DFT results

Q: What does PBEsol+DMFT give for intermetallic IrCo2Cu2Al [Imm2, No. 44]?
A: The γ is 72.00 mJ/(mol K²).

Task: estimate the r2SCAN+U result for Li6FeO6 (lithium iron oxide) [R-3, No. 148].
Answer: energy above the ground-state hull 64 meV atom⁻¹, density of states at the Fermi energy 0.29 per eV per atom, bare electronic specific heat coefficient γ 9.0 mJ/(mol K²) and ρ_calc 2.82 g/cm^3

Q: What does PBEsol+DMFT give for InPd4BiSb2 [Imm2]?
A: The γ is 7.240 mJ/(mol K²).

Task: estimate the r2SCAN result for intermetallic Y2Cu2Al3 [C2/m, No. 12].
Answer: energy above the ground-state hull 39 meV atom⁻¹, atomisation energy per atom 4.29 eV per atom, density of states at the Fermi energy 0.41 per eV per atom, bare electronic specific heat coefficient γ 6.79 mJ/(mol K²) and ρ_calc 4.92 g/cm^3

Task: estimate the r2SCAN result for intermetallic Ca3Co4Ga2 [C2/m, No. 12].
Answer: energy above the ground-state hull 128 meV atom⁻¹, atomisation energy per atom 3.55 eV per atom, density of states at the Fermi energy 0.36 per eV per atom, bare electronic specific heat coefficient γ 7.65 mJ/(mol K²) and ρ_calc 4.84 g/cm^3

Task: estimate the r2SCAN result for intermetallic Sc5RuZn4 [P4/mmm, No. 123].
Answer: energy above the ground-state hull 3 meV atom⁻¹, atomisation energy per atom 3.70 eV per atom, density of states at the Fermi energy 0.63 per eV per atom, bare electronic specific heat coefficient γ 14.7 mJ/(mol K²) and ρ_calc 5.40 g/cm^3

Task: estimate the r2SCAN result for La2Ni4GaAs3 [P-4m2].
Answer: energy above the ground-state hull 50 meV atom⁻¹, atomisation energy per atom 4.67 eV per atom, density of states at the Fermi energy 0.49 per eV per atom, bare electronic specific heat coefficient γ 11.6 mJ/(mol K²) and ρ_calc 7.92 g/cm^3

Task: estimate the r2SCAN result for SrAuO2 (strontium gold oxide) [C2/m, No. 12].
Answer: lowest q = 0 optical phonon frequency ν_opt (minus sign if imaginary) 60.51 cm⁻¹, α_V/3 (300 K) 9.333 ppm/°C, average Grüneisen parameter at 300 K 1.164, heat capacity at constant pressure (300 K) 85.28 J/(mol K) and entropy at 298.15 K 111.68 J/(mol K)

Q: What does r2SCAN give for NbPdCu2 [Pmmn]?
A: The energy above the ground-state hull is 75 meV atom⁻¹, the atomisation energy per atom is 4.68 eV per atom, the density of states at the Fermi energy is 0.55 per eV per atom, the bare electronic specific heat coefficient γ is 5.16 mJ/(mol K²) and the ρ_calc is 9.73 g/cm^3.

Q: What does r2SCAN give for intermetallic SrRhZnSn2 [P4/nmm, No. 129]?
A: The energy above the ground-state hull is 40 meV atom⁻¹, the atomisation energy per atom is 3.61 eV per atom, the density of states at the Fermi energy is 0.41 per eV per atom, the bare electronic specific heat coefficient γ is 4.85 mJ/(mol K²), the ρ_calc is 7.04 g/cm^3 and the SOC-corrected formation energy is -0.559 eV per atom.

Q: What does PBEsol+DMFT give for TaCo2B2 (tantalum cobalt boride) [I4/mmm, No. 139] (-2.25% biaxial strain in the (110) plane)?
A: The γ is 6.585 mJ/(mol K²).

Task: estimate the PBEsol+DMFT result for FeIr3 [P4/mmm] (+3.6% biaxial strain in the (110) plane).
Answer: γ 19.756 mJ/(mol K²)

Task: estimate the PBEsol result for TaTiC2 [Pmmn].
Answer: lowest q = 0 optical phonon frequency ν_opt (minus sign if imaginary) 129.2 cm⁻¹, α_V/3 (300 K) 5.286 ppm/°C, average Grüneisen parameter at 300 K 1.695, heat capacity at constant pressure (300 K) 72.16 J/(mol K) and entropy at 298.15 K 65.16 J/(mol K)

Task: estimate the r2SCAN+U result for Ni2Mo3O8 (nickel molybdenum oxide) [P63mc, No. 186].
Answer: constant-volume heat capacity (Cv, 50 K) 22 J/(mol K), constant-volume heat capacity (Cv, 100 K) 78 J/(mol K), constant-volume heat capacity (Cv, 200 K) 179 J/(mol K), constant-volume heat capacity (Cv, 298 K) 237 J/(mol K), constant-volume heat capacity (Cv, 600 K) 296 J/(mol K) and constant-volume heat capacity (Cv, 1000 K) 313 J/(mol K)

Task: estimate the r2SCAN result for SrCu4SbP2 [P4/mmm, No. 123].
Answer: energy above the ground-state hull 33 meV atom⁻¹, atomisation energy per atom 3.72 eV per atom, density of states at the Fermi energy 0.31 per eV per atom, bare electronic specific heat coefficient γ 5.76 mJ/(mol K²), ρ_calc 6.13 g/cm^3 and SOC-corrected formation energy -0.387 eV per atom

Q: What does r2SCAN+rVV10 give for a-SiC0.406N0.156 (ρ = 2.417 g/cm³) (remark: a learned potential made the glass)?
A: The vibrational entropy at 300 K is 1.67 k_B per atom and the phonon zero-point energy is 86.4 meV atom⁻¹.

Q: What does harmonic phonons in HSE06 (as a correction to r2SCAN's) give for Y3ScO6 (yttrium scandium oxide) [Ia-3, No. 206]?
A: The lattice vibrational entropy at 298 K from HSE06 harmonic phonons is 187 J/(mol K), the heat capacity at 298 K in the harmonic approximation (HSE06) is 198 J/(mol K), the ω_upper/ω_lower of the lowest phonon gap (HSE06, 1 if none) is 1.06, the maximum HSE06 phonon frequency at Γ (no NAC) is 608 cm⁻¹, the minimum phonon frequency ω_min from the HSE06 hybrid functional (negative if imaginary, otherwise 0) is 0 cm⁻¹ and the wavenumber of the lowest-lying q = 0 optical phonon at the HSE06 level (negative for an unstable mode) is 127 cm⁻¹.

Task: estimate the PET-MAD, harmonic, on a structure that the potential relaxed and DFT didn't result for Zn3Sc2N4 [P63/mmc].
Answer: ω_upper/ω_lower of the lowest phonon gap (MLIP, 1 if none) 1.03, MLIP zero-point energy E_ZPE 61.4 meV atom⁻¹ and vibrational entropy at 298 K by a learned potential 183.6 J/(mol K)

Task: estimate the PBEsol+DMFT result for intermetallic WRuCu [I4mm, No. 107].
Answer: γ 8.064 mJ/(mol K²)

Q: What does r2SCAN give for Ta3InB2 (tantalum indium boride) [P63/mmc, No. 194]?
A: The energy above the ground-state hull is 73 meV atom⁻¹, the atomisation energy per atom is 6.99 eV per atom, the density of states at the Fermi energy is 0.31 per eV per atom, the bare electronic specific heat coefficient γ is 4.44 mJ/(mol K²), the ρ_calc is 12.57 g/cm^3 and the SOC-corrected formation energy is -0.553 eV per atom.

Q: What does PBEsol+DMFT give for MnCoFe2Al8 [P4/mmm] (2 + 2 superlattice)?
A: The γ is 44.66 mJ/(mol K²).

Q: What does PBEsol+DMFT give for intermetallic WCo8 [I4/mmm, No. 139]?
A: The γ is 69.147 mJ/(mol K²).

Q: What does r2SCAN give for Ni2Rh4Pt3 [C2/m]?
A: The energy above the ground-state hull is 38 meV atom⁻¹, the atomisation energy per atom is 5.38 eV per atom, the density of states at the Fermi energy is 1.15 per eV per atom, the bare electronic specific heat coefficient γ is 24.39 mJ/(mol K²), the ρ_calc is 14.95 g/cm^3 and the SOC-corrected formation energy is -0.034 eV per atom.

Task: estimate the PBEsol result for CdCN2 [C2/m, No. 12].
Answer: α_V/3 (300 K) 10.26 ppm/°C, average Grüneisen parameter at 300 K 1.255, heat capacity at constant pressure (300 K) 70.76 J/(mol K) and entropy at 298.15 K 84.52 J/(mol K)

In experiments on CoAl (Pm-3m), the density is 6.04 g/cm³ (cubic, theoretical density) and the bulk modulus is 162 GPa.
Task: estimate the r2SCAN result for CsCl-type CoAl.
Answer: equilibrium volume at 300 K 11.51 Å^3/atom, density at 300 K 6.20 g/cm^3, bulk modulus K_0 in the static approximation 173 GPa, volumetric elastic modulus at 0 K 168 GPa, volumetric elastic modulus at 300 K 165 GPa and isobaric heat capacity at 300 K 43.6 J/(mol K)

Task: estimate the r2SCAN+U result for MnInO3 [P63cm].
Answer: vib. entropy (50 K) 5.5 J/(mol K), vib. entropy (100 K) 22.5 J/(mol K), vib. entropy (200 K) 61.5 J/(mol K), vib. entropy (298 K) 96.0 J/(mol K), vib. entropy (600 K) 171.5 J/(mol K) and vib. entropy (1000 K) 232.5 J/(mol K)

Task: estimate the r2SCAN result for intermetallic Sc3Pd2Ag3 [P-62m, No. 189].
Answer: energy above the ground-state hull 29 meV atom⁻¹, atomisation energy per atom 4.15 eV per atom, density of states at the Fermi energy 0.74 per eV per atom, bare electronic specific heat coefficient γ 13.84 mJ/(mol K²) and ρ_calc 7.43 g/cm^3

Task: estimate the PBEsol+DMFT result for intermetallic Pd4PtAg4 [I4/mmm, No. 139] (+1% uniaxial strain along [001]).
Answer: γ 10.008 mJ/(mol K²)

Task: estimate the r2SCAN result for intermetallic YGa2Sn2 [Cmcm, No. 63].
Answer: energy above the ground-state hull 159 meV atom⁻¹, atomisation energy per atom 3.57 eV per atom, density of states at the Fermi energy 0.39 per eV per atom, bare electronic specific heat coefficient γ 4.60 mJ/(mol K²), ρ_calc 6.87 g/cm^3 and SOC-corrected formation energy -0.304 eV per atom

Q: What does r2SCAN give for Rh2GaB2 [I4/mmm]?
A: The energy above the ground-state hull is 97 meV atom⁻¹, the atomisation energy per atom is 5.59 eV per atom, the density of states at the Fermi energy is 0.31 per eV per atom, the bare electronic specific heat coefficient γ is 3.70 mJ/(mol K²) and the ρ_calc is 8.91 g/cm^3.

Task: estimate the r2SCAN, harmonic result for Nb2NiSi2 (niobium nickel silicide) [C2/m, No. 12].
Answer: r2SCAN ratio of the top to the bottom of the first phonon gap (1 if gapless) 1.24, phonon zero-point energy computed with the r2SCAN functional 49.1 meV atom⁻¹, r2SCAN vibrational entropy at 298 K 116.5 J/(mol K) and C_V per unit volume at 298 K (r²SCAN, harmonic) 2.516 MJ/(m³·K)

Q: What does PBEsol+DMFT give for Ni3Se5O [R3, No. 146]?
A: The γ is 12.699 mJ/(mol K²).